Calculated properties

Within r2SCAN, SrPd2Al9 (I41/amd) is found to have a formation energy of -0.43 eV/atom. MnFe3Al2 (No. 65) was studied in r2SCAN, where its states at the Fermi level equals 0.47 per eV per atom. Within PBEsol, ScGe2 (C2/m) is found to have a volume of 19.4 Å³/atom. Within r2SCAN, Zr3Cu4Si2 (No. 189) (remark: without LO-TO splitting) is found to have a highest zone-center phonon of 378 cm-1. Within r2SCAN, MoZnAl2 (No. 139) is found to have a formation energy of -0.30 eV/atom. Within r2SCAN, rhombohedral perovskite LaCuO3 (+2.4% uniaxial strain along [11-20]) is found to have a volume of 11.5 Å³/atom. In experiments on unstrained LaCuO3 (R-3c), the volume is 11.54 Å³/atom (diffraction). GeHgSe2 (No. 160) (on the lattice of SnHgSe2) was studied in HSE06, where its calculated band gap equals 0.68 eV. NiV2(PO4)3 (No. 2) was studied in HSE06, where its calculated band gap equals 1.40 eV.